DFT results

| Compound | Space group | Case | experiment | Functional | net magnetization [Bohr magnetons per atom] |
|---|---|---|---|---|---|
| GdFeSi | P4/nmm, No. 129 | - | saturation moment per atom 2.37 μB (PbFCl type) | r2SCAN meta-GGA | 1.8 |
| α-cobalt metavanadate | C2/m, No. 12 | - | saturation moment per atom 0.5 μB (powder, in a saturating field, 2 K, SQUID-VSM) | r²SCAN+U+rVV10 | 0.0 |
| YbB6 | Pm-3m | - | - | r²SCAN0 | 0.0 |
| GdCuO2 | P63/mmc, No. 194 | under biaxial strain of -2% in the (0001) plane | - | HSE06 hybrid DFT | 1.8 |
| ZrFe4Au | F-43m | -1% biaxial strain in the (001) plane | - | HSE06 hybrid DFT | 1.7 |
| Sr4SiAs4 | P-43n, No. 218 | - | - | r²SCAN+rVV10 | 0.0 |
| Cs3SI | Pnma, No. 62 | - | - | r2SCAN meta-GGA | 0.0 |
| neptunium trifluoride (NpF3) | P63/m, No. 176 | - | - | HSE06 hybrid DFT | 1.0 |
| MnPaNpO6 | P21/c, No. 14 | - | - | r²SCAN+U | 0.0 |
| Ti4Co2Al3Ga3 | I4/mmm | - | - | SOGGA | 0.0 |
| UFe2P2 | P4/nmm, No. 129 | under biaxial strain of +0.5% in the (001) plane | - | MS1 | 0.0 |
| BiW2S4Cl2F | P1 | - | - | r2SCAN meta-GGA | 0.0 |
| rhombohedral lanthanum gallate | - | - | - | r2SCAN meta-GGA | 0.0 |
| C4H12Cl2CoN20 | P4nc, No. 104 | - | - | DFT (PBEsol) | 0.0 |
| Na2ScPuS4 | P2/m, No. 10 | - | - | r2SCAN meta-GGA | 0.0 |
| CaFeOS | P21, No. 4 | under biaxial strain of +2.4% in the (100) plane | - | PBEsol+U | 0.0 |
| WVSe3Te | P3m1 | on the lattice of WMoSe3Te | - | r²SCAN+D3(BJ) | 0.2 |
| RhPt6Ag3 | P3m1, No. 156 | - | - | HSE06 hybrid DFT | 0.3 |
| Co2GaGe | Fm-3m, No. 225 | - | - | optPBE-vdW | 0.3 |
| CoNi3Zn | P21/m, No. 11 | - | - | r2SCAN meta-GGA | 0.7 |
| AgNpCl6 | R-3, No. 148 | - | - | r²SCAN+rVV10 | 0.2 |
| ScZnGa | Imm2, No. 44 | - | - | r2SCAN meta-GGA | 0.1 |
| LaAsTe3 | Pna21 | - | - | r2SCAN meta-GGA | 0.0 |
| RbFe3P3O8F6 | C2/c, No. 15 | - | - | r²SCAN+U | 0.0 |
| Ba3Sc4O9 | R-3, No. 148 | - | - | r2SCAN meta-GGA | 0.0 |
| Lu6WO12 | R-3 | - | - | HSE06 hybrid DFT | 0.0 |
| Mo3SeCl7 | P3m1, No. 156 | - | - | r²SCAN+U+rVV10 | 0.0 |
| Ba2UPuO6 | I4/m, No. 87 | - | - | r²SCAN+U | 0.0 |
| Y4AlN3 | P63/mmc, No. 194 | - | - | r2SCAN meta-GGA | 0.0 |
| KTaSe2 | P63/mmc, No. 194 | - | - | HSE06 hybrid DFT | 0.0 |
| Li5ReO5 | C2/m | - | - | r2SCAN meta-GGA | 0.0 |
| LaAsP4 | P21/m, No. 11 | - | - | HSE06 hybrid DFT | 0.0 |